Calculated properties

Compound; Space group; System; Functional; Remark; Result; experiment
Ta₅B₆(010) deposited on NiBr₂(0001); -; -; r2SCAN+rVV10; -; minimum distance across the interface d_min 3.01 Å; -
Cu8AgAl4; Pmm2; -; r2SCAN; -; "unscreened Drude ħω_p 5.70 eV; minimum Drude plasma frequency over polarization directions 3.96 eV; energy of the lowest plasmon mode 14.83 eV; localised surface plasmon Q factor (−ε1/ε2) for 633 nm light 0.51; αs (opaque sample) 29 %; visible transmittance T_vis at a film thickness of 10 nm 22 %"; -
Zr₂Mn₄Fe₃C₃; C2/c, monoclinic; -; r2SCAN; -; formation energy from the elements -0.23 eV atom⁻¹; -
PtPd₂Al; Fmmm, orthorhombic; under uniaxial strain of -1% in the [100] direction; r2SCAN; -; "d_max from Pd to its first coordination shell 3.110 Å; average Poisson strain 0.444 %"; -
AgInSe₂; R3̄m, rhombohedral; -; r2SCAN; -; atomic volume 22.6 A^3/atom; AgInSe2 (I-42d): volume = 27.00 Å³/atom (diffraction)
RhTeS; P21/c; -; r2SCAN; -; resistivity–mean free path product along the worst axis 26.6 ×10⁻¹⁶ Ω m²; -
alpha-Al₂O₃; -; (Ca(Al) + Ca(Al)) complex; r2SCAN; -; "acceptor ionization energy (0/−) 0.45 eV; charge-state transition level (−/2−) referenced to the VBM 1.23 eV"; -
KCdBiBr₆; P312, trigonal; -; WC; -; atomic volume 34.1 A^3/atom; -
Mg3Ag3Zn8; Pm-3m; no spin; r2SCAN; -; formation energy from the elements 0.04 eV atom⁻¹; -
TaAu₄; I4/mmm, tetragonal; -; r2SCAN; -; "L* value 81; color coordinate a* 3; CIE 1976 b* coordinate 17; CIELAB chroma C* 18"; -
Y6SiSe2S3; C2/m; -; r2SCAN; -; "imaginary dielectric function ε2 (interband only) at 0.5 eV 54; imaginary dielectric function ε2 (interband only) at 0.75 eV 22; imaginary dielectric function ε2 (interband only) at 1 eV 8.1; imaginary dielectric function ε2 (interband only) at 1.25 eV 3.8; imaginary dielectric function ε2 (interband only) at 1.5 eV 2.5; imaginary dielectric function ε2 (interband only) at 2 eV 2.7"; -
TiAu₄; I4/m, tetragonal; -; r2SCAN; -; "cell parameter a 6.535 Å; unit-cell parameter c 3.970 Å; density 16.37 g/cm³; average nearest-neighbour interatomic distance 2.807 Å; minimum nearest-neighbour distance for Au 2.798 Å"; a = 6.485, c = 4.002 Å (tI10)
ScNi₄Bi; F4̄3m, cubic; -; r2SCAN; -; "reflectivity for light of wavelength 450 nm 62 %; reflectivity for light of wavelength 550 nm 63 %; reflectivity for light of wavelength 633 nm 65 %; reflectivity for light of wavelength 650 nm 64 %"; -
ZnGa2Al2As4S; R3m; -; HSE06; -; theoretical band gap Eg 1.67 eV; -
V₆Ga₂C; Immm, orthorhombic; -; PBEsol; -; wavenumber of the lowest-lying optical phonon at the Brillouin zone centre (negative if imaginary) 85.58 cm⁻¹; -
Zr₄PtZn; Cmmm, orthorhombic; -; HSE06; without LO-TO splitting; top zone-centre optical mode 225 cm⁻¹; -
Cd₄S₃Te; P4̄m2, tetragonal; neutral point defect V(S) (site 1 of 2), periodic cell with 32 atoms; HISS; -; "theoretical largest energy gap near the Fermi level 1.750 eV; theoretical energy gap between occupied and unoccupied states 1.750 eV"; -
melilite-type Ba₂CuGe₂O₇; -; -; r2SCAN; -; mh (∥ ab) 7.8 mₑ; -
hcp Ru; -; -; GFN1-xTB (tight binding); -; wavenumber of the lowest-lying optical phonon at the Brillouin zone centre (negative if imaginary) 156.9 cm⁻¹; -
ScGa₃N₄; Cm, monoclinic; -; r2SCAN; signs depend on the cell's orientation; "piezoelectric modulus e11 -0.49 C/m²; piezoelectric modulus e12 0.27 C/m²; piezoelectric modulus e13 0.06 C/m²; piezoelectric modulus e15 -0.64 C/m²; piezoelectric modulus e24 0.33 C/m²; piezoelectric modulus e26 0.17 C/m²"; -
BaSnO2; P21/c; -; r2SCAN; -; r2SCAN band gap without spin-orbit coupling 1.80 eV; -
BeVS₃; C222₁, orthorhombic; double counting: following, bands: pbesol, kelvin: 600; PBEsol+DMFT at 600 K; -; magnetic-ion contribution to the states at the poorer edge of the DMFT gap (0 if there is no gap or a wide band sets it) 68 %; -
SrAg; Pm-3m; -; r2SCAN; -; "density 5.479 g/cm³; average nearest-neighbour interatomic distance 3.376 Å; cell parameter a 3.898 Å; average distance from the Ag site to its 8 nearest neighbors 3.376 Å"; SrAg (orthorhombic, Pnma): density = 5.13 g/cm³ (X-ray diffraction)
braunite (Mn₇SiO₁₂); -; 600 K; r2SCAN+U; -; "wavenumber below which vibrational modes carry 50% of the heat current 53 cm⁻¹; wavenumber below which vibrational modes carry 90% of the heat current 213 cm⁻¹"; -